r2SCAN run on orthorhombic AuSiSr2 (Amm2) finished: ε′(633 nm) = 3.2, optical dielectric constant (imaginary part, 633 nm) = 12
r2SCAN+rVV10 run on rhombohedral La3S8Tl3Zr (R-3m) finished: mh (∥ ab) = 0.87 m_0, mh* along c = 0.30 m_0
r2SCAN+U run on monoclinic Ca4MgNi3O24Si8 (C2) finished: electron effective mass mn* (density of states) = 18 m_0, conduction band effective density of states Nc at 300 K = 1.9e+21 cm⁻³, gap to the next-higher conduction band in the same spin channel = 0.00 eV, effective mass of a hole (m*h) = 14 m_0, hole density-of-states effective mass = 10 m_0, effective density of states for holes at T = 300 K = 8.2e+20 cm⁻³
vdW-DF2 run on cubic AlCoZnZr (F-43m) finished: lowest zone-center optical phonon frequency (negative if imaginary) = 115.7 1/cm
G0W0 from r2SCAN run on hexagonal BSi2Ti6 (P-62m) finished: G0W0 electron lifetime at 2 eV = 5.2 fs, inelastic mean free path (IMFP) of 2 eV electrons from G₀W₀ = 0.9 nm, inelastic mean free path (IMFP) of 5 eV electrons from G₀W₀ = 0.3 nm, quasihole lifetime at 2 eV from one-shot GW = 4.2 fs, inelastic mean free path (IMFP) of 2 eV holes from G₀W₀ = 0.7 nm
r2SCAN run on V5TcSi2 (P-4m2) finished: interband ε2 at 0.5 eV = 87, interband ε2 at 0.75 eV = 66, interband ε2 at 1 eV = 60, interband ε2 at 1.25 eV = 48, interband ε2 at 1.5 eV = 38, interband ε2 at 2 eV = 33
r2SCAN run on O-terminated diamond(100) contacted by ScH2 finished: interfacial energy γ = -6.87 J/m2
r2SCAN run on tetragonal AgGaS4Si (I-4) finished: electron Fröhlich parameter αe = 0.694, electron polaron binding energy = 25 meV, electron polaron mass = 0.34 m_0, hole–LO-phonon Fröhlich coupling αh = 2.02, stabilisation energy of the hole polaron = 75 meV, m_pol (holes) = 3.6 m_0
HSE06 run on BaMg3 (P63/mmc), (0001) surface, 10.7 Å film finished: E_vac − EF = 3.2 eV
HSE06 run on monoclinic ClS2SbSn (P21/m) finished: theoretical band-gap energy = 1.6 eV
HSEsol+SOC run on monoclinic CNTaV3 (Cm) finished: theoretical band-gap energy = 0.0 eV
r2SCAN run on YIr (Pnma) finished: lightness in the CIE L*a*b* color space = 80, a* coordinate in CIELAB color space = 1, b* value = 0.00, CIE 1976 a,b chroma = 1
r2SCAN shifted to the HSE06 gap run on triclinic Pr2(C2O4)(HPO3)2·4H2O (P-1) finished: long-wavelength refractive index = 1.58, optical dielectric constant = 2.51, index of refraction n for 589 nm light = 1.60, birefringence Δn at long wavelengths = 0.100, birefringence Δn at 589 nm = 0.106, reciprocal dispersive power = 61
r2SCAN run on tetragonal Ir3Y5 (P4/ncc) finished: shear modulus = 30 GPa, tensile modulus = 81 GPa
HSE06 run on orthorhombic Mn2O5Sr2 (Pbam) finished: site magnetic moment (max.) = 3.17 Bohr magnetons, magnetization = 0.00 T, energy gain of the FM state over the most stable alternative spin configuration = -60 meV per magnetic atom; vs experimental value: ordered moment = 3.44 μB (for Mn, at 20 K, by neutron diffraction, on a powder)
r2SCAN-L run on monoclinic ordered Mg0.25Cd0.75Se0.25Te0.75 (Cm) finished: orientationally averaged effective hole mass (harmonic average) = 0.343 m_0
r2SCAN run on trigonal CuPZn (P3m1) finished: 3d-projected local density of states at the Fermi level per eV per copper atom = 0.093, 3d-projected local density of states at the Fermi level per eV per zinc atom = 0.003, 3p-projected local density of states at the Fermi level per eV per phosphorus atom = 0.17
RPBE run on ZnO (zinc oxide) finished: isotropic shear modulus = 41.7 GPa, Young's modulus (isotropic average) = 112 GPa, isotropic Poisson's ratio = 0.340, elastic modulus C11 = 176 GPa, elastic modulus C12 = 93.8 GPa, elastic modulus C13 = 80.2 GPa; vs experimental value: shear modulus = 44.2 GPa, Young's modulus = 119 GPa (ceramic, 298 K, 0.5% porosity), Poisson's ratio = 0.357 (zincite), C11 = 207 GPa (300 K), C12 = 117.7 GPa (wurtzite, 298 K), C13 = 105.1 GPa (single crystal, 300 K)
HSE06 run on triclinic Al3BrGa2I8Se (P1) finished: theoretical band-gap energy = 4.0 eV
r2SCAN run on orthorhombic In3Ir2Sr (Cmcm) finished: per-atom electron population of the occupied Ir(5d) states = 8.2, normalized first moment of the occupied Ir 5d projected density of states about EF = -2.39 eV, per-atom electron population of the occupied In(5s) states = 1.2, normalized first moment of the occupied In 5s projected density of states about EF = -6.09 eV, per-atom electron population of the occupied In(5p) states = 2.2, normalized first moment of the occupied In 5p projected density of states about EF = -3.28 eV
r2SCAN run on monoclinic Mo2P (dimolybdenum phosphide) (P21/m), (011) surface plane finished: E_vac − EF = 4.0 eV
r2SCAN + SOC run on tetragonal Ag2Ge2Sr (I4/mmm), valence-band holes (remark: The undoped crystal's own electrons and holes change the coefficient by 10 μV/K or more up to 10²⁰ per cm³ at 300 K, up to 10²¹ at 600 K and up to 10²¹ at 900 K, and the second set's often at heavier doping and lower temperature too. Those values hang on the overlap, and on giving electrons and holes the same relaxation time. r2SCAN can close a real gap) finished: Seebeck coefficient α for a doping density of 1e+18/cm³ at 300 K = 2 uV/K, Seebeck coefficient α for a doping density of 1e+19/cm³ at 300 K = 2 uV/K, Seebeck coefficient α for a doping density of 1e+20/cm³ at 300 K = 2 uV/K, Seebeck coefficient α for a doping density of 1e+21/cm³ at 300 K = 2 uV/K
PBEsol+DMFT run on tetragonal Cr2FeNi2Pt (P4mm) finished: largest lasting magnetic moment of any d shell in the paramagnetic regime = 2.219 Bohr magnetons, largest equal-time local magnetic moment of any d shell = 2.571 Bohr magnetons
r2SCAN run on tetragonal Cu4LaSb3 (P4/mmm) finished: Bader volume averaged over La sites = 24.0 Å3, Bader volume averaged over Cu sites = 15.3 Å3, Bader volume averaged over Sb sites = 26.5 Å3